Computed values

vacancy-ordered double perovskite PtCs2I6 by DFT-PBEsol → volume 40 Å³ per atom [observed: volume = 38.59 Å³/atom (diffraction)]